- Sc3GaO6 (R-3): DD-r²SCANH with spin-orbit coupling computed band gap 7.30 eV
- Ga5N4Sb (No. 44), at the lattice parameters of Ga5N4As: hybrid DFT (HSE06) computed band gap 0.00 eV
- CuAg6Au12 (No. 148): DFT (r2SCAN) computed band gap 0.00 eV
- ordered Sb2Te1.5Se1.5 (No. 8): hybrid DFT (HSE06) (remark: without spin-orbit coupling) computed band gap 0.31 eV; vs measured: Sb2Te1.5Se1.5 (alloy): optical gap = 0.09 eV (optical properties)
- Ba2SrZn3F12 (No. 166): hybrid DFT (HSE06) computed band gap 7.00 eV
- Zr2TiN (No. 71): HISS computed band gap 0.00 eV
- Ba2Pd4InSb3 (No. 115): DFT (r2SCAN) computed band gap 0.00 eV
- CoNi2Si3 (No. 123): r²SCAN+SOC computed band gap 0.00 eV
- CsSbF6 (No. 148): DD-r²SCANH with spin-orbit coupling computed band gap 11.48 eV
- Sr2SnO4 (No. 55), at the lattice parameters of Ca2SnO4: DD-RSH-CAM computed band gap 6.24 eV; vs measured: unstrained Sr2SnO4 (Cmce): optical gap = 4.6 eV (roughly, at an unstated temperature, by optical absorption)
- Hf4GeSe9 (No. 166): hybrid DFT (HSE06) computed band gap 0.96 eV
- SrEu2(PO4)2 (R-3m): hybrid DFT (HSE06) computed band gap 3.74 eV
- Cs4LiSn8TeI2Cl17 (No. 1): HSEsol computed band gap 2.84 eV
- K3YIr2Te6 (C2/m), start: r²SCAN: GW (G0W0@r²SCAN) computed band gap 1.67 eV
- C8H10Ag2N6O4S (C2/c): hybrid DFT (HSE06) computed band gap 3.57 eV
- Mg2Au6Al (No. 136): DFT (r2SCAN) computed band gap 0.00 eV
- La2ZrS5 (No. 62): DFT (PBEsol) computed band gap 0.99 eV
- LiI (No. 139): hybrid DFT (HSE06) computed band gap 4.43 eV; vs measured: LiI (Fm-3m): band gap = 6.0 eV
- CeCuGe (No. 194), (0001) in-plane biaxial strain of +1.6%, no out-of-plane cell relaxation: hybrid DFT (HSE06) computed band gap 0.00 eV
- CsHg2InSe4 (No. 23), (100) facet, slab thickness = 13.7 Å: SOGGA computed band gap 1.73 eV
- Hg0.364Mg0.636S (No. 216), random alloy: hybrid DFT (HSE06) computed band gap 2.33 eV
- Na2CdMnCl6 (No. 146): r²SCAN+U computed band gap 3.54 eV
- rhombohedral perovskite CsGeBr3, structure relaxed with r2SCAN+rVV10: hybrid DFT (HSE06) computed band gap 1.51 eV
- BeHg3TeS3 (No. 160): evGW0@r²SCAN computed band gap 1.16 eV
- RbCuPuS3 (No. 63): hybrid DFT (HSE06) computed band gap 1.29 eV
- La2NiN2 (I4/mmm): hybrid DFT (HSE06) computed band gap 0.00 eV
- PdRu (No. 187), superlattice period 1 + 1: DFT-LDA computed band gap 0.00 eV
- LaYTa2O8 (No. 13), superlattice period 2 + 2: DFT (PBEsol) computed band gap 3.93 eV
- Na6MnI2Br6 (No. 225): hybrid DFT (HSE06) computed band gap 4.78 eV
- C14H28CoNa2O20 (P-1): hybrid DFT (HSE06) computed band gap 3.67 eV
- Bi2Se4Cl7 (No. 2): hybrid DFT (HSE06) computed band gap 1.59 eV
- hexagonal ZnTiO3: optB86b-vdW computed band gap 3.07 eV; vs measured: band gap = 3.1 eV